| Formula | Space group | System | Theory | Remark | Result | observed |
|---|---|---|---|---|---|---|
| tetragonal Pt₂FeTi | No. 123 | ruthenium on the iron site (Ru_Fe), site fraction 1/8 | optB88-vdW | doubtful: it includes the strain energy of another functional's geometry | substitution energy 0.02 eV | - |
| rhombohedral VNbC₂ | No. 166 | - | r2SCAN meta-GGA | - | states at the Fermi level 0.39 per eV per atom | - |
| Zr4ZnIn | C2/m | (110) surface, 14.5 Å film | HISS | - | density of states within about 0.2 eV of the Fermi level 0.410 states/eV per atom | - |
| monoclinic TaZrSi₂PS | No. 11 | - | r2SCAN meta-GGA | - | elongation of the equilibrium shape 1.18; flatness of the equilibrium shape 1.08; share of the equilibrium shape on its main form of face 26 %; mean surface energy of the equilibrium shape 1.23 J/m²; formation energy of a 5 nm particle -0.598 eV per atom; sphericity of the equilibrium shape 0.93 | - |
| ZrNb2C3 | P-3m1 | - | r2SCAN meta-GGA | - | net magnetic moment 0.00 μB/atom | - |
| rhombohedral AlNaFr₂F₆ | No. 166 | - | r2SCAN shifted to the HSE06 gap + spin-orbit coupling | - | onset of direct absorption at 1 per μm 8.22 eV; calculated onset above band gap 0.11 eV; onset of direct absorption at 10 per μm 9.14 eV; direct absorption at 589 nm 0.00 per μm; efficiency of an ideal solar cell 0.5 μm thick by direct absorption 0.0 % | - |
| monoclinic PbO₂ | No. 12 | - | DFT (PBEsol) | - | volume 14.8 Å³/atom | PbO2 (P42/mnm): volume 13.88 Å³/atom (diffraction) |
| cubic Lu₂CaO₄ | No. 227 | - | HSE06 hybrid DFT | - | bulk modulus 127 GPa | - |
| MgMo2O5 | Cmcm | - | r2SCAN+U | without LO-TO splitting | highest zone-center phonon frequency 750 cm-1 | - |
| R-3c TeO3(10-11) on P2/c ZnWO4(010) | - | - | r2SCAN+rVV10 with HSE06 band edges | - | valence offset (film less substrate) -0.93 eV; conduction offset (film less substrate) -2.13 eV | - |
| rhombohedral CsBO₂ | No. 167 | electrons | r2SCAN + spin-orbit coupling | - | Seebeck coefficient at 300 K (doping 1e+18 per cm³) -414 μV/K; Seebeck coefficient at 300 K (doping 1e+19 per cm³) -222 μV/K; Seebeck coefficient at 300 K (doping 1e+20 per cm³) -73 μV/K | - |
| tetragonal ZnCN₂ | No. 122 | chromium on the zinc site (Cr_Zn), equilibrated with the crystal's decomposition phases | r2SCAN with HSE06 band edges | - | formation energy with Fermi level in mid gap 2.10 eV | - |
| Cd₀.₄₃₇₅Mg₀.₅₆₂₅S₀.₂₅Se₀.₇₅/Al₀.₄₃₇₅In₀.₅₆₂₅As on a (110) InP substrate | - | - | HSE06 + spin-orbit coupling | this method failed a lab check: barrier for electrons | electron barrier from the first layer into the second 0.017 eV | - |
| orthorhombic Bi₂MgSr₂ | No. 36 | - | HSE06 + spin-orbit coupling | - | undoped Seebeck coefficient (c, 300 K) -484 μV/K; undoped Seebeck coefficient (c, 600 K) -193 μV/K; undoped Seebeck coefficient (c, 900 K) -97 μV/K | - |
| thoreaulite (Ta₂SnO₆) | - | nickel on the tantalum site (Ni_Ta) | r2SCAN with HSE06 band edges | - | unpaired electrons (charge -2) 3; unpaired electrons (charge -3) 2 | - |
| tetragonal NbNaK₂OF₅ | No. 107 | - | r2SCAN meta-GGA | - | mean electron effective mass 21.00 m_e | - |
| tetragonal AlVZr₂ | No. 123 | - | r2SCAN + spin-orbit coupling | - | orbital moments (spins along c, V) -0.038 μB; orbital moments (spins along a, V) -0.035 μB | - |
| hexagonal Nb₅Si₃B | No. 193 | - | r2SCAN meta-GGA | - | permittivity at 633 nm (ε1) 0.80; permittivity at 633 nm (ε2) 22 | - |
| orthorhombic TiAg₂K₂Te₄ | No. 21 | - | HSE06 hybrid DFT | - | calculated band gap 1.38 eV | - |
| CdGeP₂ chalcopyrite | - | +3% (001) biaxial strain | M06-SX | - | calculated band gap 1.55 eV | unstrained CdGeP2 (chalcopyrite, I-42d): band gap 1.8 eV (298 K) |
| orthorhombic AsPS₃ | No. 46 | - | r2SCAN+rVV10 | - | mean Bader charge (As) 0.73 e; mean Bader charge (P) 1.26 e; mean Bader charge (S) -0.66 e | - |
| hexagonal RhNbP | No. 189 | - | r2SCAN meta-GGA | - | mean interband ε2 from 800 to 2500 nm 41 | - |
| Ni6Ga2N | P4/mmm | - | r2SCAN meta-GGA | - | mean Bader charge (Ni) 0.08 e; mean Bader charge (Ga) 0.38 e; mean Bader charge (N) -1.22 e | - |
| Ba3Al2In4 | C2/m | at 3 GPa | SevenNet-l3i5 (machine-learned potential) | - | volume 30.4 Å³/atom | - |